Computed values

compound, symmetry, system, functional, remark, result, expt.
monoclinic Mg2RhAl4Ge2, "C2/m, no. 12", "neutral point defect V_Ge, 36-atom host supercell", r2SCAN, -, density of states N(E) averaged over approximately E_F ± 0.4 eV 0.228 states/eV per atom, -
cubic Rb3CeF6, "Fm-3m, no. 225", -, r2SCAN+U shifted to the HSE06 gap, -, direct absorption onset at α = 10 μm⁻¹ 5.45 eV; direct optical absorption coefficient α at λ = 589 nm 0.00 per μm; photovoltaic efficiency limit of a 0.5 μm film from direct optical transitions 0.0 %, -
Ra2LaAmO6, I4/m, -, r2SCAN shifted to the HSE06 gap, -, refractive index at 589 nm (E ⊥ c) 2.14; refractive index n_c at 589 nm 2.17, -
Mg6Fe23, Fm-3m, -, r2SCAN, -, shear modulus G 63 GPa; modulus of elasticity 161 GPa, -
trigonal Mn2Sb2O7, "P3121, no. 152", -, HSE06, -, maximum absolute site-projected moment within Mn spheres 4.33 Bohr magnetons, -
Na4LiVCl8, Cmmm, -, r2SCAN+U, -, effective mass of electrons 34.00 m_e, -
Rb2In2As2O, C2/m, "(010) surface, 10.7 Å film", HSEsol, -, theoretical direct band gap 1.342 eV, -
trigonal ZrAs2O6F2, "P-3m1, no. 164", -, G0W0+BSE, -, binding energy of the first direct exciton 1.319 eV; E_X (lowest bright state) 6.568 eV; refractive index at 589 nm including excitonic effects 1.696, -
tetragonal Ba2S3, "I41md, no. 109", "neutral point defect V_Ba, Wyckoff position 4a at (0, 0, 0.4), Ba-rich limit", r2SCAN+rVV10, -, formation enthalpy 6.42 eV, -
YHf4Rh5, P4/mmm, -, r2SCAN, -, Fermi-level DOS projected onto Y 4d orbitals (per eV per Y atom) 0.62; Fermi-level DOS projected onto Hf 5d orbitals (per eV per Hf atom) 0.56; Fermi-level DOS projected onto Rh 4d orbitals (per eV per Rh atom) 0.51, -
cubic PtGeS, "P213, no. 198", -, HSE06, -, theoretical electronic band gap 1.53 eV, -
(NO2)SbF6, Cmmm, -, rev-vdW-DF2, -, theoretical electronic band gap 3.39 eV, -
triclinic CsSnSe2S, "P-1, no. 2", -, r2SCAN+rVV10, -, F_vib including zero-point energy at 50 K 23 meV/atom; F_vib including zero-point energy at 100 K 16 meV/atom; F_vib including zero-point energy at 200 K -12 meV/atom; F_vib including zero-point energy at 298 K -51 meV/atom; F_vib including zero-point energy at 600 K -213 meV/atom; F_vib including zero-point energy at 1000 K -489 meV/atom, -
rhombohedral CaZrPI, "R3m, no. 160", -, r2SCAN, -, density 4.678 g/cc; mean nearest-neighbor separation 2.796 Å; a-axis lattice constant 4.020 Å; lattice parameter c 22.01 Å; mean distance between the calcium site and the 3 closest atoms 2.779 Å, -
a-Si0.8Zr0.2O2/4H-SiC, -, -, r2SCAN with hybrid band edges, a learned potential made the glass, ΔE_v (barrier for holes) 3.14 eV, -
tetragonal PtPdSi4, "P4/mmm, no. 123", under 10 GPa, HISS, without LO-TO splitting, highest-frequency Γ mode without LO–TO splitting 469 1/cm, -
hexagonal Cu2ZrIn, "P63/mmc, no. 194", -, r2SCAN, -, indium 5p occupation number per atom 2.7; normalized first moment of the occupied In 5p projected density of states about E_F -2.93 eV, -
tetragonal Li2EuSiO4, "I-42m, no. 121", -, r2SCAN, -, electron DOS mass m_de 0.32 m_e; CB effective density of states at 300 K 4.6e+18 per cm³; ΔE to next CB (same spin) 0.37 eV; separation between the spin-up and spin-down conduction band minima 0.19 eV; splitting between the top valence band and the next same-spin band 0.00 eV, -
triclinic Ni6Ir2Ga, "P-1, no. 2", -, r2SCAN, -, absolute local spin moment on Ir including SOC 0.34 Bohr magnetons; total spin mag. moment incl. SO coupling 3.74 μB per formula unit, -
CuC2N8·H2O, C2/c, -, r2SCAN, -, ΔH_f 0.10 eV atom⁻¹, -
YB2 on diamond(001), -, -, r2SCAN with HSE06 band edges, this method failed its lab check, Schottky barrier to the conduction band 3.78 eV; Schottky barrier to the valence band 1.51 eV, -
orthorhombic Cs3CuCl5, "Ibam, no. 72", -, r2SCAN+rVV10, -, C44 11.3 GPa; C55 9.7 GPa; C66 8.8 GPa, -
rhombohedral Sc3AlO6, "R-3, no. 148", holes, HSE06 with spin–orbit coupling, -, 600 K Seebeck coefficient when doped to 1e+18 carriers per cubic centimeter 806 uV/K; 600 K Seebeck coefficient when doped to 1e+19 carriers per cubic centimeter 608 uV/K; 600 K Seebeck coefficient when doped to 1e+20 carriers per cubic centimeter 410 uV/K; 600 K Seebeck coefficient when doped to 1e+21 carriers per cubic centimeter 212 uV/K, -
rhombohedral CaSc2HfS6, "R3, no. 146", -, r2SCAN, -, effective mass of electrons 2.60 m_e, -
hexagonal BaMg3Zn, "P63/mmc, no. 194", -, r2SCAN, -, imaginary dielectric function ε_2 (interband only) at 0.5 eV 57; imaginary dielectric function ε_2 (interband only) at 0.75 eV 49; imaginary dielectric function ε_2 (interband only) at 1 eV 31; imaginary dielectric function ε_2 (interband only) at 1.25 eV 24; imaginary dielectric function ε_2 (interband only) at 1.5 eV 19; imaginary dielectric function ε_2 (interband only) at 2 eV 17, -
rhombohedral HfZrCTe, "R3m, no. 160", -, r2SCAN, -, product of resistivity and electron mean free path along the least favourable axis 57.1 ×10⁻¹⁶ Ω m², -
GdNbO4, C2/c, -, r2SCAN, -, bulk modulus B 143 GPa, "bulk modulus = 164 GPa (powder, high-pressure X-ray diffraction)"
tetragonal Lu2Mo3O12, "P-421m, no. 113", -, r2SCAN, -, C11 122 GPa; C12 50.4 GPa; C13 42.9 GPa; C33 124 GPa; C44 33.1 GPa; C66 40.1 GPa, -
tetragonal Y2MgAu4Al3, "P-4m2, no. 115", -, r2SCAN, -, zz component of the Y electric-field-gradient tensor in its principal axis system 3.14 ×10²¹ V/m²; EFG asymmetry parameter η at the Y site 0.29; zz component of the Mg electric-field-gradient tensor in its principal axis system 0.11 ×10²¹ V/m²; EFG asymmetry parameter η at the Mg site 0.00; Mg NQCC (absolute value) 0.520 MHz; maximum magnesium nuclear quadrupole resonance (NQR) frequency 0.156 MHz, -
pyrochlore Ca2Ta2O7, -, -, DD-RSH-CAM, -, theoretical direct band gap 4.465 eV, -
orthorhombic VAl, "Cmmm, no. 65", -, r2SCAN, -, unscreened Drude ħω_p 3.22 eV; lowest of the three principal unscreened plasma energies 2.49 eV; lowest plasmon energy 18.18 eV; solar absorptance of an opaque sample 46 %; daylight transmittance of a 10 nm film 18 %; spectral extent of optical hyperbolicity 0.00 eV, -
RhTe6Cl3, R-3c, -, r2SCAN+rVV10, -, effective mass of electrons 0.96 m_e, -